{"compound": "Gd₃Ru₂Ge₃", "space_group": "Cmcm", "method": "DFT (r2SCAN)", "D(EF) [per eV per atom]": 0.44}
{"compound": "Ru₂AgCu₃", "space_group": "Amm2", "method": "rMS-RPBEl", "density of states N(E) averaged over approximately EF ± 0.2 eV [states/eV per atom]": 1.123}
{"compound": "Li₄Mn₃SnO₈", "space_group": "C2/m", "method": "r²SCAN+U", "electron effective mass along a direction 17° from the reciprocal axis c* [mₑ]": 2.5, "effective electron mass in the b direction [mₑ]": 3.6}
{"compound": "InTi₃N₂", "space_group": "P6₃/mmc", "method": "hybrid DFT (HSE06)", "calculated band-gap energy [eV]": 0.00}
{"compound": "CuAl2-type Mo₂B", "method": "DFT (r2SCAN)", "% change in a per 1% change in cell volume": 0.33, "percent change in lattice parameter c per 1% change in volume": 0.34}
{"compound": "CuZn2GaS4", "space_group": "I-42m", "system": "electrons", "method": "HSE06 with spin–orbit coupling", "Seebeck coefficient S at T = 600 K and doping concentration 1e+18 cm⁻³ [μV K⁻¹]": -380, "Seebeck coefficient S at T = 600 K and doping concentration 1e+19 cm⁻³ [μV K⁻¹]": -193, "Seebeck coefficient S at T = 600 K and doping concentration 1e+20 cm⁻³ [μV K⁻¹]": -62}
{"compound": "rhombohedral Al4C3", "space_group": "R-3m", "system": "+2.4% uniaxial strain along [11-20]", "method": "vdW-DF3-opt1", "calculated band-gap energy [eV]": 1.02, "expt.": "unstrained Al4C3 (R-3m): band gap = 2.3 eV (single crystal, optical absorption)"}
{"compound": "Zn₂Sn₂As₃N", "space_group": "C2", "system": "holes", "method": "r²SCAN with spin–orbit coupling", "remark": "The undoped crystal's own electrons and holes change the coefficient by 10 μV/K or more up to 10¹⁹ per cm³ at 300 K, up to 10²⁰ at 600 K and up to 10²⁰ at 900 K, and the second set's often at heavier doping and lower temperature too. Those values, of which some even have their sign reversed, hang on the gap, and on giving electrons and holes the same relaxation time. r2SCAN usually makes a gap too narrow. HSE06 gives these bands a gap of 0.27 eV", "maximum S²σ/τ at 300 K for abs(S) ≥ 100 μV/K [×10¹⁰ W/(m K² s)]": 6.8, "maximum S²σ/τ at 600 K for abs(S) ≥ 100 μV/K [×10¹⁰ W/(m K² s)]": 34}
{"compound": "SrPt₂Al₅", "space_group": "Immm", "method": "DFT (r2SCAN)", "spectral width of the hyperbolic regime [eV]": 0.00, "mean ε2 over 800–2500 nm (interband only, no Drude term)": 32}
{"compound": "Ca₅Sb₃F", "space_group": "I4/mcm", "method": "r²SCAN+rVV10", "vib. free energy (50 K) [meV/atom]": 28, "vib. free energy (100 K) [meV/atom]": 23, "vib. free energy (200 K) [meV/atom]": 1, "vib. free energy (298 K) [meV/atom]": -31, "vib. free energy (600 K) [meV/atom]": -174, "vib. free energy (1000 K) [meV/atom]": -424}
{"compound": "Tl6Fe3Cl14", "space_group": "P1", "method": "r²SCAN+U+rVV10", "cell volume per atom [Å³ per atom]": 28.8}
{"compound": "Ga₄NAs₂P", "space_group": "R3m", "method": "PET-OMat-S (machine-learned potential)", "wavenumber of the lowest-lying optical phonon at the Brillouin zone centre (negative if imaginary) [1/cm]": 49.01}
{"compound": "C₃₆H₁₆N₄O₂", "space_group": "P1̄", "method": "r²SCAN+rVV10", "hole mass 5° off the a-axis [mₑ]": 0.89, "effective mass of holes in a direction inclined at 5° to [11̄1] [mₑ]": 9.5}
{"compound": "full-Heusler Fe₂TaAl", "method": "DFT (r2SCAN)", "bulk modulus K [GPa]": 239}
{"compound": "NiB (111) [Cmcm]/AgLaOS (103) [P4/nmm]", "method": "r²SCAN+rVV10", "shortest interatomic distance across the interface [Å]": 1.41, "interface dipole (ID) [eV]": 1.39}
{"compound": "Sc₂V₃O₈", "space_group": "Cmc2₁", "method": "DFT (r2SCAN)", "density [g/cm^3]": 4.22, "E_hull (compound itself excluded from the hull) [meV/atom]": 58, "E_coh per atom [eV/atom]": 6.52}
{"compound": "LaYZn₂As₂O₂", "space_group": "P4mm", "method": "DFT (r2SCAN)", "Fröhlich coupling constant α for electrons": 0.827, "electron-polaron binding energy Eb [meV]": 29, "m*_pol (electron) [mₑ]": 0.30, "hole Fröhlich coupling constant": 1.20, "binding energy of the hole polaron [meV]": 43, "polaron effective mass mp* (holes) [mₑ]": 0.54}
{"compound": "Lu₃RuO₇", "space_group": "Amm2", "method": "DFT (r2SCAN)", "r.m.s. amplitude of vibration of lutetium parallel to the a axis at 298 K [Å]": 0.063, "square root of the b-axis mean-square displacement of Lu at 298 K [Å]": 0.067, "√⟨u_c²⟩ of Lu at 298 K [Å]": 0.077, "r.m.s. amplitude of vibration of ruthenium parallel to the a axis at 298 K [Å]": 0.049, "square root of the b-axis mean-square displacement of Ru at 298 K [Å]": 0.052, "√⟨u_c²⟩ of Ru at 298 K [Å]": 0.065}
{"compound": "Ba₂YWO₆", "space_group": "P4₂/m", "method": "r²SCAN+U", "conduction-band effective mass [mₑ]": 0.77}
{"compound": "BiRuO₄", "space_group": "P2/c", "method": "DFT (r2SCAN)", "density [g/cm^3]": 8.11, "E_hull (compound itself excluded from the hull) [meV/atom]": 30, "E_coh per atom [eV/atom]": 4.49}
{"compound": "La2Ir", "system": "(10-10) film, about 11 Å thick, with Ce for the outermost La", "method": "DFT-LDA", "magnetic moment per atom [μB per atom]": 0.21}
{"compound": "CsVS2", "space_group": "C2/c", "system": "on the lattice of CsVSe2", "method": "PET-OMat-S (machine-learned potential)", "wavenumber of the lowest-lying optical phonon at the Brillouin zone centre (negative if imaginary) [1/cm]": 24.44}
{"compound": "Mo₄O₁₁", "space_group": "R3̄m", "method": "r²SCAN+rVV10", "density [g/cm^3]": 4.20, "E_hull (compound itself excluded from the hull) [meV/atom]": 42, "E_coh per atom [eV/atom]": 5.77, "D(EF) [per eV per atom]": 0.23}
{"compound": "Ba2TaO4", "space_group": "I4/mmm", "method": "r²SCAN, from the optical spectrum", "Drude plasma frequency [eV]": 3.40}
{"compound": "GdZnTl", "space_group": "P6₃/mmc", "system": "(101̄1)-oriented surface, top layer a half layer of Gd, then Zn", "method": "DFT (r2SCAN)", "local moment on the gadolinium atoms nearest the surface [μB]": 7.28}
{"compound": "PdSc₆S₄", "space_group": "Cmcm", "method": "DFT (r2SCAN)", "imaginary part of the dielectric constant due to interband transitions at 0.5 eV": 62, "imaginary part of the dielectric constant due to interband transitions at 0.75 eV": 37, "imaginary part of the dielectric constant due to interband transitions at 1 eV": 34, "imaginary part of the dielectric constant due to interband transitions at 1.25 eV": 29, "imaginary part of the dielectric constant due to interband transitions at 1.5 eV": 16, "imaginary part of the dielectric constant due to interband transitions at 2 eV": 9.6}
{"compound": "B2 PdCu", "system": "at 12 GPa", "method": "MEAM (force field)", "remark": "without LO-TO splitting", "ω_max(Γ) [1/cm]": 204}
{"compound": "Sr₂HoOsO₆", "space_group": "C2/m", "method": "DFT (r2SCAN)", "formation energy per atom [eV/atom]": -2.77}
{"compound": "CsMn₂InBr₆", "space_group": "C2/c", "method": "r²SCAN+U+rVV10", "calculated Eg^dir [eV]": 3.17}
{"compound": "La₂Cu₄GaAl", "space_group": "P3̄m1", "method": "DFT (r2SCAN)", "imaginary part of the dielectric constant due to interband transitions at 0.5 eV": 75, "imaginary part of the dielectric constant due to interband transitions at 0.75 eV": 41, "imaginary part of the dielectric constant due to interband transitions at 1 eV": 29, "imaginary part of the dielectric constant due to interband transitions at 1.25 eV": 25, "imaginary part of the dielectric constant due to interband transitions at 1.5 eV": 24, "imaginary part of the dielectric constant due to interband transitions at 2 eV": 14}
{"compound": "Magnéli phase V₃O₅", "space_group": "P2/c", "system": "(001)-oriented surface, top layer a half layer of O, then 2 O, 2 V, 2 O, 2 V, 2 O, 2 V, 2 O, 2 O, 2 O, 2 V and 2 O, from the bulk band edges", "method": "r²SCAN+U", "E_vac − E_CBM [eV]": 4.55}
{"compound": "BaNbF₆", "space_group": "Fm3̄m", "method": "SOGGA", "remark": "doubtful: the average over energy may be far from the value at the Fermi level itself, and can even change the other way", "density of states N(E) averaged over approximately EF ± 0.2 eV [states/eV per atom]": 1.754}